{"compound": "triclinic Pt₂CuF₁₂", "space_group": "P1̄", "method": "r²SCAN+U+rVV10", "energy above the convex hull [meV/atom]": 6, "density of states at the Fermi level [per eV per atom]": 0.49, "unrenormalised electronic heat capacity coefficient [mJ/(mol K²)]": 17.2, "calculated density [g/cm^3]": 6.18, "ΔEf with SOC [eV atom⁻¹]": -1.494}
{"compound": "cubic OsTiTe", "space_group": "F4̄3m", "method": "PET-OMAD-S (machine-learned potential)", "lowest optical phonon frequency at Γ (imaginary shown as negative) [1/cm]": 170.4, "mean linear expansion coefficient α at 300 K [ppm/K]": 3.355, "mean Gruneisen parameter ⟨γ⟩ (300 K)": 0.827, "Cp at 300 K [J/(mol K)]": 70.89, "absolute entropy at 298.15 K [J/(mol K)]": 103.56}
{"compound": "rhombohedral Bi₂PbPo₂S₂", "space_group": "R3̄m", "method": "r²SCAN+rVV10", "vibrational entropy at 50 K [J/(mol K)]": 75.6, "vibrational entropy at 100 K [J/(mol K)]": 162.4, "vibrational entropy at 200 K [J/(mol K)]": 271.6, "vibrational entropy at 298 K [J/(mol K)]": 338.8, "vibrational entropy at 600 K [J/(mol K)]": 459.9, "vibrational entropy at 1000 K [J/(mol K)]": 548.8}
{"compound": "orthorhombic Co₅Fe₃", "space_group": "Amm2", "method": "r²SCAN", "energy above the convex hull [meV/atom]": 56, "crystal binding energy relative to isolated atoms [eV atom⁻¹]": 4.81, "density of states at the Fermi level [per eV per atom]": 0.66, "unrenormalised electronic heat capacity coefficient [mJ/(mol K²)]": 12.48, "calculated density [g/cm^3]": 8.50}
{"compound": "delafossite copper scandium oxide (CuScO2)", "space_group": "R3̄m", "method": "r²SCAN+U, quasi-harmonic to first order, at constant pressure, with the electrons' part, if any", "r2SCAN+U isobaric heat capacity at 300 K [J/(mol K)]": 78.8}
{"compound": "orthorhombic SnHf₂Sc", "space_group": "Cmcm", "system": "element: Sc", "method": "PBEsol, harmonic", "ratio of upper to lower edge frequency of the lowest phonon band gap (PBEsol, 1 if no gap)": 1, "E_ZPE from PBEsol phonons [meV/atom]": 24.2, "phonon entropy at 298 K calculated with the PBEsol functional [J/(mol K)]": 154.4, "mean vibration frequency ⟨ω⟩ of scandium atoms with the PBEsol functional [1/cm]": 168, "mean force constant of Sc (PBEsol) [N/m]": 78, "PBEsol rms displacement of Sc along one axis at 0 K [Å]": 0.0492}
{"compound": "La2PdCuO6", "system": "(11-20) film, about 8 Å thick, with S for the outermost O", "method": "PBEsol+DMFT", "coefficient of the T-linear term in the electronic heat capacity [mJ/(mol K²)]": 7.06}
{"compound": "orthorhombic Zn₂Fe₅B₂", "space_group": "Cmce", "method": "r²SCAN", "energy above the convex hull [meV/atom]": 121, "crystal binding energy relative to isolated atoms [eV atom⁻¹]": 4.35, "density of states at the Fermi level [per eV per atom]": 0.47, "unrenormalised electronic heat capacity coefficient [mJ/(mol K²)]": 9.90, "calculated density [g/cm^3]": 7.42}
{"compound": "Zr3TiC2Sb2", "space_group": "P3m1", "method": "r²SCAN", "energy above the convex hull [meV/atom]": 55, "crystal binding energy relative to isolated atoms [eV atom⁻¹]": 6.11, "density of states at the Fermi level [per eV per atom]": 0.54, "unrenormalised electronic heat capacity coefficient [mJ/(mol K²)]": 10.16, "calculated density [g/cm^3]": 7.09, "ΔEf with SOC [eV atom⁻¹]": -0.853}
{"compound": "ScZrAu2", "space_group": "P4/mmm", "method": "r²SCAN", "energy above the convex hull [meV/atom]": 68, "crystal binding energy relative to isolated atoms [eV atom⁻¹]": 4.80, "density of states at the Fermi level [per eV per atom]": 0.93, "unrenormalised electronic heat capacity coefficient [mJ/(mol K²)]": 8.72, "calculated density [g/cm^3]": 11.16, "ΔEf with SOC [eV atom⁻¹]": -0.696}
{"compound": "tetragonal IrRh₈", "space_group": "I4/mmm", "method": "r²SCAN", "energy above the convex hull [meV/atom]": 0.0, "crystal binding energy relative to isolated atoms [eV atom⁻¹]": 5.64, "density of states at the Fermi level [per eV per atom]": 1.11, "unrenormalised electronic heat capacity coefficient [mJ/(mol K²)]": 23.49, "calculated density [g/cm^3]": 13.61, "ΔEf with SOC [eV atom⁻¹]": -0.016}
{"compound": "orthorhombic Ni₃Co₂La", "space_group": "Pmma", "method": "r²SCAN", "energy above the convex hull [meV/atom]": 93, "crystal binding energy relative to isolated atoms [eV atom⁻¹]": 4.64, "density of states at the Fermi level [per eV per atom]": 0.62, "unrenormalised electronic heat capacity coefficient [mJ/(mol K²)]": 8.76, "calculated density [g/cm^3]": 8.33}
{"compound": "Nb2PdAu", "space_group": "Cmmm", "method": "r²SCAN", "energy above the convex hull [meV/atom]": 54, "crystal binding energy relative to isolated atoms [eV atom⁻¹]": 5.33, "density of states at the Fermi level [per eV per atom]": 0.57, "unrenormalised electronic heat capacity coefficient [mJ/(mol K²)]": 5.36, "calculated density [g/cm^3]": 12.17, "ΔEf with SOC [eV atom⁻¹]": -0.254}
{"compound": "rhombohedral LuCsSe₂", "space_group": "R3̄m", "method": "r²SCAN+rVV10", "isochoric heat capacity CV at T = 50 K [J/(mol K)]": 49.6, "isochoric heat capacity CV at T = 100 K [J/(mol K)]": 80.4, "isochoric heat capacity CV at T = 200 K [J/(mol K)]": 94.0, "isochoric heat capacity CV at T = 298 K [J/(mol K)]": 97.2, "isochoric heat capacity CV at T = 600 K [J/(mol K)]": 99.2, "isochoric heat capacity CV at T = 1000 K [J/(mol K)]": 99.6}
{"compound": "orthorhombic ScYS₃", "space_group": "Pnma", "method": "r²SCAN", "isochoric heat capacity CV at T = 50 K [J/(mol K)]": 25.0, "isochoric heat capacity CV at T = 100 K [J/(mol K)]": 64.0, "isochoric heat capacity CV at T = 200 K [J/(mol K)]": 101.5, "isochoric heat capacity CV at T = 298 K [J/(mol K)]": 113.5, "isochoric heat capacity CV at T = 600 K [J/(mol K)]": 121.5, "isochoric heat capacity CV at T = 1000 K [J/(mol K)]": 123.5}
{"compound": "monoclinic NbHfLaN₃", "space_group": "P2₁/m", "method": "r²SCAN", "energy above the convex hull [meV/atom]": 31, "crystal binding energy relative to isolated atoms [eV atom⁻¹]": 6.79, "density of states at the Fermi level [per eV per atom]": 0.31, "unrenormalised electronic heat capacity coefficient [mJ/(mol K²)]": 4.44, "calculated density [g/cm^3]": 9.44, "ΔEf with SOC [eV atom⁻¹]": -1.604}
{"compound": "monoclinic GaSr₂Br", "space_group": "P2₁/m", "method": "r²SCAN+rVV10", "energy above the convex hull [meV/atom]": 1, "crystal binding energy relative to isolated atoms [eV atom⁻¹]": 3.28, "density of states at the Fermi level [per eV per atom]": 0.15, "unrenormalised electronic heat capacity coefficient [mJ/(mol K²)]": 1.40, "calculated density [g/cm^3]": 4.29}
{"compound": "RuB", "space_group": "P-6m2", "method": "PET-OMAD-S (machine-learned potential)", "lowest optical phonon frequency at Γ (imaginary shown as negative) [1/cm]": 567.2, "mean linear expansion coefficient α at 300 K [ppm/K]": 5.500, "linear thermal expansivity normal to the c-axis at 300 K [ppm/K]": 5.642, "αc at 300 K [ppm/K]": 5.214, "mean Gruneisen parameter ⟨γ⟩ (300 K)": 1.595, "Cp at 300 K [J/(mol K)]": 37.34}
{"compound": "tetragonal Au₂SrSi₂", "space_group": "I4/mmm", "method": "r²SCAN", "vibrational entropy at 50 K [J/(mol K)]": 34.5, "vibrational entropy at 100 K [J/(mol K)]": 81.5, "vibrational entropy at 200 K [J/(mol K)]": 149.5, "vibrational entropy at 298 K [J/(mol K)]": 195.0, "vibrational entropy at 600 K [J/(mol K)]": 279.5, "vibrational entropy at 1000 K [J/(mol K)]": 342.5}
{"compound": "TaZnGa", "space_group": "Amm2", "method": "r²SCAN", "energy above the convex hull [meV/atom]": 15, "crystal binding energy relative to isolated atoms [eV atom⁻¹]": 4.32, "density of states at the Fermi level [per eV per atom]": 0.19, "unrenormalised electronic heat capacity coefficient [mJ/(mol K²)]": 1.35, "calculated density [g/cm^3]": 11.81, "ΔEf with SOC [eV atom⁻¹]": -0.233}
{"compound": "tetragonal Pt₈Rh", "space_group": "I4/mmm", "method": "r²SCAN", "energy above the convex hull [meV/atom]": 0.0, "crystal binding energy relative to isolated atoms [eV atom⁻¹]": 5.66, "density of states at the Fermi level [per eV per atom]": 1.19, "unrenormalised electronic heat capacity coefficient [mJ/(mol K²)]": 25.38, "calculated density [g/cm^3]": 20.18, "E_coh with spin-orbit coupling [eV atom⁻¹]": 5.17}
{"compound": "rhombohedral Sn₄Pt₂Mn", "space_group": "R3̄m", "method": "r²SCAN", "energy above the convex hull [meV/atom]": 3, "crystal binding energy relative to isolated atoms [eV atom⁻¹]": 4.37, "density of states at the Fermi level [per eV per atom]": 0.23, "unrenormalised electronic heat capacity coefficient [mJ/(mol K²)]": 3.85, "calculated density [g/cm^3]": 10.09, "ΔEf with SOC [eV atom⁻¹]": -0.406}
{"compound": "tetragonal PdNbTa", "space_group": "I4mm", "method": "r²SCAN", "energy above the convex hull [meV/atom]": 43, "crystal binding energy relative to isolated atoms [eV atom⁻¹]": 6.39, "density of states at the Fermi level [per eV per atom]": 0.85, "unrenormalised electronic heat capacity coefficient [mJ/(mol K²)]": 6.00, "calculated density [g/cm^3]": 12.54, "ΔEf with SOC [eV atom⁻¹]": -0.222}
{"compound": "Mn2AlB2 MAB phase", "space_group": "Cmmm", "system": "+1% uniaxial strain along [001]", "method": "PBEsol+DMFT", "coefficient of the T-linear term in the electronic heat capacity [mJ/(mol K²)]": 21.145}
{"compound": "Hf3V2Ge3", "space_group": "P63/mcm", "method": "r²SCAN", "energy above the convex hull [meV/atom]": 6, "crystal binding energy relative to isolated atoms [eV atom⁻¹]": 5.70, "density of states at the Fermi level [per eV per atom]": 0.38, "unrenormalised electronic heat capacity coefficient [mJ/(mol K²)]": 7.20, "calculated density [g/cm^3]": 10.52, "ΔEf with SOC [eV atom⁻¹]": -0.696}
{"compound": "hexagonal Pb₃NiLa₅", "space_group": "P6₃/mcm", "method": "r²SCAN", "energy above the convex hull [meV/atom]": 42, "crystal binding energy relative to isolated atoms [eV atom⁻¹]": 4.32, "density of states at the Fermi level [per eV per atom]": 0.78, "unrenormalised electronic heat capacity coefficient [mJ/(mol K²)]": 16.47, "calculated density [g/cm^3]": 7.87, "ΔEf with SOC [eV atom⁻¹]": -0.698}
{"compound": "monoclinic NiCoTh₂", "space_group": "P2₁/m", "method": "r²SCAN", "energy above the convex hull [meV/atom]": 0.0, "crystal binding energy relative to isolated atoms [eV atom⁻¹]": 5.60, "density of states at the Fermi level [per eV per atom]": 0.63, "unrenormalised electronic heat capacity coefficient [mJ/(mol K²)]": 5.92, "calculated density [g/cm^3]": 11.44, "ΔEf with SOC [eV atom⁻¹]": -0.316}
{"compound": "InP", "space_group": "Cmc21", "method": "PET-OMAD-S (machine-learned potential)", "mean linear expansion coefficient α at 300 K [ppm/K]": 4.559, "mean Gruneisen parameter ⟨γ⟩ (300 K)": 0.588, "Cp at 300 K [J/(mol K)]": 45.40, "absolute entropy at 298.15 K [J/(mol K)]": 65.22, "experimental value": "InP (F-43m): linear thermal expansion coefficient = 4.75 10⁻⁶/K (288 to 923 K), Grüneisen parameter = 0.6 (high-temperature value, thermal expansion), standard entropy = 59.8 J/(mol K) (298 K); InP (cubic, F-43m): heat capacity = 45.44 J/(mol K)"}
{"compound": "trigonal W₂Nb", "space_group": "P3̄m1", "method": "r²SCAN", "energy above the convex hull [meV/atom]": 4, "crystal binding energy relative to isolated atoms [eV atom⁻¹]": 7.51, "density of states at the Fermi level [per eV per atom]": 0.41, "unrenormalised electronic heat capacity coefficient [mJ/(mol K²)]": 2.91, "calculated density [g/cm^3]": 15.49, "ΔEf with SOC [eV atom⁻¹]": -0.046}
{"compound": "tetragonal VZr₈", "space_group": "I4/mmm", "system": "(001) biaxial strain, ε = +3%", "method": "PBEsol+DMFT", "coefficient of the T-linear term in the electronic heat capacity [mJ/(mol K²)]": 48.060}
{"compound": "tetragonal calcium hydride iodide (CaHI)", "space_group": "P4/nmm", "method": "r²SCAN+rVV10", "vibrational entropy at 50 K [J/(mol K)]": 13.5, "vibrational entropy at 100 K [J/(mol K)]": 34.8, "vibrational entropy at 200 K [J/(mol K)]": 64.8, "vibrational entropy at 298 K [J/(mol K)]": 85.2, "vibrational entropy at 600 K [J/(mol K)]": 127.5, "vibrational entropy at 1000 K [J/(mol K)]": 162.9}
{"compound": "Ti2Ni2Cu2GaAl", "space_group": "P-4m2", "method": "r²SCAN", "energy above the convex hull [meV/atom]": 3, "crystal binding energy relative to isolated atoms [eV atom⁻¹]": 4.58, "density of states at the Fermi level [per eV per atom]": 0.43, "unrenormalised electronic heat capacity coefficient [mJ/(mol K²)]": 8.08, "calculated density [g/cm^3]": 7.06}